Computed values

Task: estimate the r²SCAN+rVV10 result for PdAu2Sb6 (P-31m) (remark: metallic, and in good metals electrons carry most of the heat).
Answer: Pugh's ratio B/G 2.53, longitudinal wave velocity 3.76 km/s, S-wave velocity VS 1.92 km/s, average speed of sound 2.15 km/s, Debye temperature θD 217 K and minimum lattice thermal conductivity 0.49 W/(m K)

Q: What does DFT-r2SCAN give for EuPdSi (P213)?
A: The rigidity modulus is 22.1 GPa, the Young modulus is 60.8 GPa, the Poisson's coefficient ν is 0.37, the density is 7.17 g/cm^3, the modulus of hydrostatic compression is 80.8 GPa and the universal anisotropy is 0.95.

Task: estimate the DFT-r2SCAN result for BiSnF5 (C2/c).
Answer: slope of Eg versus pressure 129 meV/GPa, calculated hydrostatic deformation potential of the gap (dE_g/dlnV) -1.62 eV, calculated aV (lowest direct gap) -2.35 eV and modulus of hydrostatic compression 12.5 GPa

Q: What does r²SCAN+rVV10 give for FrK2Ag3As2 (R-3m)?
A: The E_hull is 0.0 meV/atom, the density is 5.62 g/cm^3 and the formation energy with SOC is -0.435 eV/atom.

Q: What does DFT-r2SCAN give for Ta2ReMn (Fm-3m)?
A: The density is 16.38 g/cm^3, the ΔE vs. competing phases is 29 meV/atom, the cohesive energy (E_coh) is 6.96 eV/atom and the density of states at the Fermi level is 0.22 per eV per atom.

Q: What does DFT-r2SCAN give for Sr8RhSi2O14 (C2)?
A: The specific isochoric heat capacity cv at T = 298 K is 0.454 J/g·K.

Q: What does r²SCAN+U give for BiMnInO6 (P-31c)?
A: The Pugh's ratio B/G is 2.18, the longitudinal wave velocity is 5.99 km/s, the S-wave velocity VS is 3.20 km/s, the average speed of sound is 3.57 km/s, the Debye temperature θD is 466 K and the minimum lattice thermal conductivity is 1.3 W/(m K).

Task: estimate the DFT-r2SCAN result for a (11-21)-oriented β-ditantalum nitride surface (outermost layer half a layer of N, subsurface 3 Ta).
Answer: displacement of surface nitrogen atoms away from the middle of the slab -0.18 angstrom

Task: estimate the DFT-r2SCAN result for Cu6CoSnS8 (F-43m).
Answer: magnitude of the Co spin magnetic moment with spin-orbit coupling 2.00 μB and spin contribution to the total magnetic moment with SOC 1.35 μB per formula unit

Q: What does r²SCAN+D3(BJ) give for Sr2K2AsPO8 (Amm2) (remark: doubtful: it includes the strain energy of another functional's geometry)?
A: The formation energy is -2.61 eV/atom.

Task: estimate the r²SCAN+rVV10 result for a NdAlO3(01-12) (R-3c)/Cu2ZnSnS4(100) (I-4) stack.
Answer: shortest interfacial contact distance 1.67 angstrom

When HgF2 (Fm-3m) is measured, the volume is 14.17 Å³/atom (diffraction).
Task: estimate the DFT-r2SCAN result for cubic mercuric fluoride.
Answer: volume 14.2 Å³ per atom

Task: estimate the r²SCAN+rVV10 result for La5GeS4 (I4/m).
Answer: elastic constant C16 26.9 GPa

Task: estimate the r²SCAN+rVV10 result for Hg3Tl6Se2S (C2/m).
Answer: resistivity–mean free path product along the worst axis 269 ×10⁻¹⁶ Ω m²

Q: What does DFT-r2SCAN give for SrGa2Si2O8 (P21/c) (at 300 K)?
A: The third- to second-order force ratio F3/F2 in percent at classical thermal displacements is 14, the Γ_4ph as a percentage of Γ_total for heat-carrying phonons is 11 and the percentage contribution of tunneling to thermal conductivity is 11.

Q: What does DFT-r2SCAN give for CsV(PO4)2 (C2/m)?
A: The E_hull is 43 meV/atom, the cohesive energy (E_coh) is 5.32 eV/atom and the density is 3.35 g/cm^3.

Q: What does DFT-r2SCAN give for KTi5S8 (C2/m)?
A: The total magnetic moment per atom is 0.00 μB per atom.

Task: estimate the r²SCAN+rVV10 result for Ga2AlAs3 (Pmn21).
Answer: bulk modulus B 76 GPa

Q: What does r²SCAN and r²SCAN+rVV10 give for Ba7Bi4O (C2/m) (remark: has imaginary modes)?
A: The high-frequency dielectric constant ε∞ is 7.74, the refractive index is 2.78, the refractive index anisotropy (Δn) is 0.090, the reflectivity below the band gap is 0.222, the electronic part of the polarisability (αel) is 86.6 Å³ per formula unit and the highest polar LO phonon frequency is 429 1/cm.

Q: What does r²SCAN+D3(BJ) give for 2H-tantalum ditelluride (P63/mmc)?
A: The formation energy is -0.39 eV/atom.

Task: estimate the DFT-r2SCAN result for CaMg3Cu2 (P6/mmm).
Answer: real part ε1 of the complex permittivity for 633 nm light -17 and absorptive part ε2 of the complex permittivity for 633 nm light 8.4

Q: What does DFT-r2SCAN give for Hf2Co3CuAl2 (P3m1)?
A: The resistivity–mean free path product along the worst axis is 45.5 ×10⁻¹⁶ Ω m².

As measured, NaCl (Fm-3m) has a formation enthalpy of -411 kJ/mol (298 K, thermochemical table).
Task: estimate the PBE+D3 result for sodium chloride.
Answer: formation energy -1.98 eV/atom

Task: estimate the rev-vdW-DF2 result for LiLuNiPb (F-43m).
Answer: calculated minimum vertical band gap 0.793 eV